ordered LuIn1.5Ga1.5N4 (#156) | Hartree-Fock | softest optical mode frequency at q = 0 (negative if unstable): 38.06 cm-1
ordered In0.8Al0.2P0.2As0.8 (#160) | PET-OMat-S (machine-learned potential) | softest optical mode frequency at q = 0 (negative if unstable): 33.95 cm-1
LiMgN3O6 (#160) | PBEsol | softest optical mode frequency at q = 0 (negative if unstable): 103.8 cm-1 | mean clamped-ion dielectric constant: 2.775 | polarization-averaged long-wavelength refractive index: 1.666 | birefringence (ne − no): 0.149
TiNbAu (#129) | SevenNet-0 (machine-learned potential) | softest optical mode frequency at q = 0 (negative if unstable): 50.96 cm-1
Lu2AlSn3O6 (#12) | r2SCAN | softest optical mode frequency at q = 0 (negative if unstable): 48.31 cm-1
CoNi3Pt2 (#156) | r2SCAN | softest optical mode frequency at q = 0 (negative if unstable): 35.75 cm-1
Mg5ZnS2Te4 (P3m1), +1.2% biaxial strain in the (0001) plane | PET-MAD-S 1.6 (machine-learned potential) | softest optical mode frequency at q = 0 (negative if unstable): 19.94 cm-1
methane (CH4) (#15) | PBEsol+D3(BJ) | softest optical mode frequency at q = 0 (negative if unstable): 53.10 cm-1
magnesium silicon nitride (MgSiN2) (#160) | PBEsol | softest optical mode frequency at q = 0 (negative if unstable): 198.5 cm-1 | average lattice thermal conductivity at room temperature: 62.67 W/m·K | κL (⊥ c, 300 K): 72.58 W/m·K | c-axis lattice thermal conductivity at room temperature: 42.84 W/m·K | κl,avg (300 K, no isotope scattering): 67.19 W/m·K; vs experiment: MgSiN2 (Pna21): thermal conductivity 23 W/(m K) (ceramic, 300 K), thermal conductivity 21.9 W/(m K) (ceramic), thermal conductivity 23 W/(m K) (polycrystal, 300 K)
KSc2NbO6 (#12) | PBEsol | softest optical mode frequency at q = 0 (negative if unstable): -114.2 cm-1 | mean clamped-ion dielectric constant: 4.652 | polarization-averaged long-wavelength refractive index: 2.157
Sr2FeO3 (#71) | HSE06 (remark: doubtful) | softest optical mode frequency at q = 0 (negative if unstable): 103.9 cm-1
cobalt monotelluride (CoTe) (#194) | HSE06 | softest optical mode frequency at q = 0 (negative if unstable): 125.9 cm-1
YInO3 (Pnma), -1.5% biaxial strain in the (001) plane | PBEsol | softest optical mode frequency at q = 0 (negative if unstable): -37.68 cm-1
ordered CuIn0.5Ga0.5S2 (#82) | r2SCAN | softest optical mode frequency at q = 0 (negative if unstable): 75.90 cm-1
PbMnF6 (#166) | r2SCAN | softest optical mode frequency at q = 0 (negative if unstable): -46.22 cm-1
PbSn (#166), uniaxial strain ε = -3% along [1-100] | PBEsol | softest optical mode frequency at q = 0 (negative if unstable): 18.39 cm-1
SrTiF5 (C2/c), at 6 GPa | PET-OMat-S (machine-learned potential) | softest optical mode frequency at q = 0 (negative if unstable): 57.87 cm-1
Ta3TiMn8Ga4 (#221) | PET-OMat-S (machine-learned potential) | softest optical mode frequency at q = 0 (negative if unstable): 129.1 cm-1
selenious anhydride (SeO2) (#19) | r2SCAN | softest optical mode frequency at q = 0 (negative if unstable): 44.73 cm-1 | mean clamped-ion dielectric constant: 3.761 | polarization-averaged long-wavelength refractive index: 1.939; vs experiment: SeO2 (P42/mbc): refractive index 1.76 (at 589 nm)
Ba4MgTe5 (I4/mmm) | r2SCAN | softest optical mode frequency at q = 0 (negative if unstable): -135.7 cm-1
BaKAuF6 (#5), keeping the BaAgAuF6 lattice | SevenNet-0 (machine-learned potential) | softest optical mode frequency at q = 0 (negative if unstable): -40.63 cm-1
TaPd4 (#87) | PBEsol | softest optical mode frequency at q = 0 (negative if unstable): 119.1 cm-1
Ti2Ir3CuSi4 (P-4m2) | PBEsol | softest optical mode frequency at q = 0 (negative if unstable): 54.10 cm-1
ordered HfSnS2.5Se1.5 (#156) | PET-OMat-S+D3(BJ) (machine-learned potential) | softest optical mode frequency at q = 0 (negative if unstable): 17.16 cm-1